Computed values

With r2SCAN+rVV10, we obtain for BiInTeS2 in P21/m a gap slope with pressure of -64.6 meV/GPa, a theoretical gap slope with log volume of 1.79 eV, a theoretical least direct gap slope with log volume of 1.41 eV and a hydrostatic bulk modulus of 27.8 GPa. With r2SCAN+rVV10, we obtain for orthorhombic FeTe in Cmme a gap slope with pressure of -75.7 meV/GPa, a theoretical gap slope with log volume of 1.69 eV, a theoretical least direct gap slope with log volume of 1.54 eV, a log moment slope with log volume of 0.21 and a hydrostatic bulk modulus of 22.3 GPa. Calculations on orthorhombic CsNd2CuSe4 in Cmcm with r2SCAN+rVV10 (remark: 4f levels left out) yield a gap slope with pressure of -48.4 meV/GPa, a theoretical gap slope with log volume of 2.35 eV, a theoretical least direct gap slope with log volume of 1.67 eV and a hydrostatic bulk modulus of 48.5 GPa. Calculations on RbLaNb2O7 in Imma with r²SCAN yield a gap slope with pressure of 14.1 meV/GPa, a theoretical gap slope with log volume of -1.11 eV, a theoretical least direct gap slope with log volume of -1.74 eV and a hydrostatic bulk modulus of 78.4 GPa. Calculations on hexagonal Sc2(SO3)3 in P63/m with r²SCAN yield a gap slope with pressure of 63.6 meV/GPa, a theoretical gap slope with log volume of -0.91 eV, a theoretical least direct gap slope with log volume of -1.28 eV and a hydrostatic bulk modulus of 14.3 GPa. Calculations on tetragonal SrCaSe2 in P4/nmm with r2SCAN+rVV10 yield a gap slope with pressure of -46.4 meV/GPa, a theoretical gap slope with log volume of 2.30 eV, a theoretical least direct gap slope with log volume of 2.30 eV and a hydrostatic bulk modulus of 49.6 GPa. With r²SCAN, we obtain for tetragonal Sr(AsF6)2 in I-42d a gap slope with pressure of -29.5 meV/GPa, a theoretical gap slope with log volume of 0.20 eV, a theoretical least direct gap slope with log volume of 0.09 eV and a hydrostatic bulk modulus of 6.6 GPa. With r2SCAN+rVV10, we obtain for rhombohedral CoSc7I12 in R-3 a gap slope with pressure of -63.7 meV/GPa, a theoretical gap slope with log volume of 1.46 eV, a theoretical least direct gap slope with log volume of 1.26 eV and a hydrostatic bulk modulus of 22.9 GPa. With r²SCAN, we obtain for hexagonal Sm3FeAlS7 in P63 (remark: 4f levels left out; 4f moments left out) a gap slope with pressure of -14.8 meV/GPa, a theoretical gap slope with log volume of 0.97 eV, a theoretical least direct gap slope with log volume of 0.30 eV, a log moment slope with log volume of 0.15 and a hydrostatic bulk modulus of 65.7 GPa. With r²SCAN, we obtain for rhombohedral SrCa2V2O8 in R-3 a gap slope with pressure of 9.8 meV/GPa, a theoretical gap slope with log volume of -0.96 eV, a theoretical least direct gap slope with log volume of -1.17 eV and a hydrostatic bulk modulus of 98.1 GPa. Calculations on MgCoMn3O8 in C2/m with r2SCAN+U yield a gap slope with pressure of -3.6 meV/GPa, a theoretical gap slope with log volume of 0.40 eV, a theoretical least direct gap slope with log volume of 0.40 eV, a log moment slope with log volume of 0.33 and a hydrostatic bulk modulus of 111 GPa. Calculations on Zn2GaCr3Se8 in R-3m with r²SCAN yield a gap slope with pressure of 10.1 meV/GPa, a theoretical gap slope with log volume of -0.77 eV, a theoretical least direct gap slope with log volume of -0.77 eV, a log moment slope with log volume of 0.47 and a hydrostatic bulk modulus of 76.3 GPa. Calculations on La2MgVO6 in R-3 with r2SCAN+U yield a gap slope with pressure of -2.0 meV/GPa, a theoretical gap slope with log volume of 0.34 eV, a theoretical least direct gap slope with log volume of -0.01 eV, a log moment slope with log volume of 0.27 and a hydrostatic bulk modulus of 168 GPa. Calculations on Ho2Si4CN6 in P21/c with r²SCAN (remark: 4f levels left out) yield a gap slope with pressure of 20.2 meV/GPa, a theoretical gap slope with log volume of -3.58 eV and a hydrostatic bulk modulus of 177 GPa. Experiment gives it a bulk modulus of 162 GPa (nitridocarbidosilicate, powder, high-pressure experiment). With r2SCAN+rVV10, we obtain for monoclinic C12H4B2Br2Cl4 in C2/c a gap slope with pressure of -80.7 meV/GPa, a theoretical gap slope with log volume of 0.98 eV, a theoretical least direct gap slope with log volume of 0.98 eV and a hydrostatic bulk modulus of 12.2 GPa. With r²SCAN, we obtain for Na4OBr2 in I4/mmm a gap slope with pressure of 88.8 meV/GPa, a theoretical gap slope with log volume of -2.52 eV, a theoretical least direct gap slope with log volume of -2.52 eV and a hydrostatic bulk modulus of 28.4 GPa. With r2SCAN+U, we obtain for monoclinic Cu3TiO4 in P2/m a gap slope with pressure of 7.4 meV/GPa, a theoretical gap slope with log volume of -0.92 eV, a log moment slope with log volume of 0.14 and a hydrostatic bulk modulus of 123 GPa. With r²SCAN, we obtain for orthorhombic CaLu2S4 in Pnma a gap slope with pressure of -52.2 meV/GPa, a theoretical gap slope with log volume of 3.69 eV, a theoretical least direct gap slope with log volume of 3.69 eV and a hydrostatic bulk modulus of 70.7 GPa. Calculations on rhombohedral Sr8CaP6 in R-3 with r2SCAN+rVV10 yield a gap slope with pressure of -111 meV/GPa, a theoretical gap slope with log volume of 4.30 eV, a theoretical least direct gap slope with log volume of 2.48 eV and a hydrostatic bulk modulus of 38.7 GPa. Calculations on triclinic Li6Be3(BO3)4 in P-1 with r²SCAN yield a gap slope with pressure of 77.9 meV/GPa, a theoretical gap slope with log volume of -7.12 eV, a theoretical least direct gap slope with log volume of -7.09 eV and a hydrostatic bulk modulus of 91.4 GPa. With r2SCAN+U, we obtain for CaCo(SeO4)2 in R-3 a gap slope with pressure of 6.8 meV/GPa, a theoretical gap slope with log volume of -0.44 eV, a theoretical least direct gap slope with log volume of 0.10 eV, a log moment slope with log volume of -0.01 and a hydrostatic bulk modulus of 65.0 GPa. Calculations on ilmenite-type NaMnCl3 with r2SCAN+U yield a gap slope with pressure of -49.3 meV/GPa, a theoretical gap slope with log volume of 1.54 eV, a theoretical least direct gap slope with log volume of 1.48 eV, a log moment slope with log volume of 0.01 and a hydrostatic bulk modulus of 31.1 GPa. With r2SCAN+rVV10, we obtain for triclinic GaPTeS3 in P1 a gap slope with pressure of -152 meV/GPa, a theoretical gap slope with log volume of 3.59 eV, a theoretical least direct gap slope with log volume of 1.50 eV and a hydrostatic bulk modulus of 23.6 GPa. With r2SCAN+rVV10, we obtain for vivianite-type Mg3(PO4)2·8H2O a gap slope with pressure of 125 meV/GPa, a theoretical gap slope with log volume of -5.92 eV, a theoretical least direct gap slope with log volume of -5.92 eV and a hydrostatic bulk modulus of 47.3 GPa. With r²SCAN, we obtain for hexagonal Na3Ca3AlP4 in P63mc a gap slope with pressure of -18.2 meV/GPa, a theoretical gap slope with log volume of 0.82 eV, a theoretical least direct gap slope with log volume of 0.82 eV and a hydrostatic bulk modulus of 45.0 GPa. Calculations on monoclinic Ca2HfVO6 in C2/m with r2SCAN+U yield a gap slope with pressure of -6.3 meV/GPa, a theoretical gap slope with log volume of 1.14 eV, a theoretical least direct gap slope with log volume of 1.01 eV, a log moment slope with log volume of 0.43 and a hydrostatic bulk modulus of 181 GPa. With r²SCAN, we obtain for monoclinic Ba3TeO6 in P21/c a gap slope with pressure of 42.4 meV/GPa, a theoretical gap slope with log volume of -4.21 eV, a theoretical least direct gap slope with log volume of -5.53 eV and a hydrostatic bulk modulus of 99.4 GPa. Calculations on rhombohedral Ba2Re6S11 in R-3c with r²SCAN yield a gap slope with pressure of -45.9 meV/GPa, a theoretical gap slope with log volume of 2.72 eV, a theoretical least direct gap slope with log volume of 2.65 eV and a hydrostatic bulk modulus of 59.4 GPa. With r²SCAN, we obtain for Zn2Ta2O7 in C2/c a gap slope with pressure of -33.2 meV/GPa, a theoretical gap slope with log volume of 2.42 eV and a hydrostatic bulk modulus of 72.7 GPa. With r²SCAN, we obtain for monoclinic Ba5Bi2O9(O2) in C2 a gap slope with pressure of 61.8 meV/GPa, a theoretical gap slope with log volume of -4.00 eV, a theoretical least direct gap slope with log volume of -4.00 eV and a hydrostatic bulk modulus of 64.7 GPa. With r2SCAN+rVV10, we obtain for monoclinic BaSr2CaTe4 in P2/m a gap slope with pressure of -67.5 meV/GPa, a theoretical gap slope with log volume of 2.46 eV, a theoretical least direct gap slope with log volume of 2.46 eV and a hydrostatic bulk modulus of 36.4 GPa. Calculations on orthorhombic C8H12FeN2O4S in Pmc21 with r2SCAN+rVV10 yield a gap slope with pressure of -17.4 meV/GPa, a theoretical gap slope with log volume of 0.60 eV, a theoretical least direct gap slope with log volume of 0.60 eV, a log moment slope with log volume of 0.01 and a hydrostatic bulk modulus of 34.4 GPa.